First-principles data

Formula	Symmetry	expt.	Functional	Vibrational entropy at 50 K [J/(mol K)]	Vibrational entropy at 100 K [J/(mol K)]	Vibrational entropy at 200 K [J/(mol K)]	Vibrational entropy at 298 K [J/(mol K)]	Vibrational entropy at 600 K [J/(mol K)]	Vibrational entropy at 1000 K [J/(mol K)]
beryllium monosulfide (BeS)	P4$_2$/mnm	BeS (cubic, F-43m): standard entropy 33.5 J/(mol K) (298 K)	r2SCAN meta-GGA	1.0	5.4	18.8	31.6	61.0	85.0
Cu$_2$Y$_2$O$_5$	Pnma	Cu2Y2O5 (Pna21): standard entropy 196.5 J/(mol K) (powder, 298.15 K, adiabatic calorimetry)	r2SCAN meta-GGA	12.6	48.6	126.9	192.6	332.1	442.8
LiEuH3	Pm-3m	-	r2SCAN meta-GGA	9.5	24.0	49.0	72.5	132.5	188.5
CaPdB$_2$O$_6$	R$\bar{3}$	-	r2SCAN meta-GGA	5	27	85	139	268	382
ScAlB$_2$O$_6$	R$\bar{3}$	-	r2SCAN meta-GGA	2	15	62	112	238	351
Ba2BiVO6	Cmc21	-	r2SCAN meta-GGA	41	101	201	277	431	553
RePCl$_9$	P$\bar{1}$	-	r²SCAN+rVV10	57	141	273	365	544	681
IrMn$_2$Ba$_3$O$_9$	R$\bar{3}$m	-	r²SCAN+U	32	99	232	342	574	759
alpha-anhydrous cadmium sulfate (CdSO4)	-	standard entropy 123 J/(mol K) (orthorhombic, 298 K)	r2SCAN meta-GGA	15.0	42.0	88.2	124.2	204.6	274.2
α-hafnium fluoride (HfF4)	-	HfF4 (monoclinic, C2/c): standard entropy 27 cal/(mol K) (298 K)	r2SCAN meta-GGA	6.0	25.0	70.0	107.5	185.5	247.0
BaCo4Sb2O12	I4/m	-	r²SCAN+U	17	63	179	294	564	790
dipotassium fluorophosphate (K2PO3F)	Pnma	-	r2SCAN meta-GGA	25.2	70.7	138.6	187.6	289.8	372.4
FeMgGe$_2$O$_6$	C2/c	-	r²SCAN+U	7	35	106	171	317	437
MgRb$_2$H$_4$	Pnma	-	r2SCAN meta-GGA	35.0	76.3	135.8	179.2	272.3	352.8
Ca2CdP2	Cmc21	-	r2SCAN meta-GGA	15.0	51.0	114.5	159.5	243.0	306.0
Li2MnF6	P-3m1	-	r²SCAN+U	8.1	36.9	109.8	174.6	311.4	422.1
Cu$_2$(CH$_4$N$_2$S)(CN)$_2$	P2$_1$	-	r2SCAN meta-GGA	34	87	181	256	420	561
double perovskite ReCoBa$_2$O$_6$	-	-	r²SCAN+U	20	70	167	244	401	524
BaRh2B2	I4/mmm	-	r2SCAN meta-GGA	14.5	43.0	92.0	130.0	208.0	269.5
glycine sodium nitrate (Na(C2H5O2N)(NO3))	Cc	-	r2SCAN meta-GGA	36	90	174	237	386	526
anhydrite (anhydrous calcium sulfate) (CaSO4)	Cmcm	standard entropy 106.7 J/(mol K) (298 K, insoluble form)	r2SCAN meta-GGA	6.6	27.6	70.8	106.2	186.6	255.6
PdZn$_2$O$_4$	P4$_1$22	-	r2SCAN meta-GGA	7.0	30.1	84.0	131.6	237.3	322.0
MnMgTeO$_6$	P312	-	r²SCAN+U	4.5	23.4	78.3	133.2	261.0	369.0
SnCa$_2$Te$_3$	Immm	-	r²SCAN+rVV10	45.6	115.2	207.0	264.6	367.8	444.0
CuSm3SiS7	P63	-	r2SCAN meta-GGA	34	110	250	350	547	697
Ca$_4$LiB$_3$N$_6$	Im$\bar{3}$m	-	r2SCAN meta-GGA	8	52	160	251	447	609
inverse perovskite InTi$_3$N	-	-	r2SCAN meta-GGA	8.5	35.0	88.0	128.0	208.0	270.0
Na2Cr2TiS6	C2/m	-	r2SCAN meta-GGA	19	78	201	295	476	614
scandium oxyiodide (ScOI)	C2/m	-	r²SCAN+rVV10	12.6	31.5	62.4	86.1	133.5	170.7
filled skutterudite LaRu4As12	Im-3	-	r2SCAN meta-GGA	37	150	366	517	802	1017
AgGaCr4S8	F-43m	-	r2SCAN meta-GGA	24	91	238	353	581	756
grattarolaite (Fe3O3(PO4))	R3m	standard entropy 219.8 J/(mol K) (298.15 K, PPMS calorimetry)	r²SCAN+U	11	45	122	190	345	475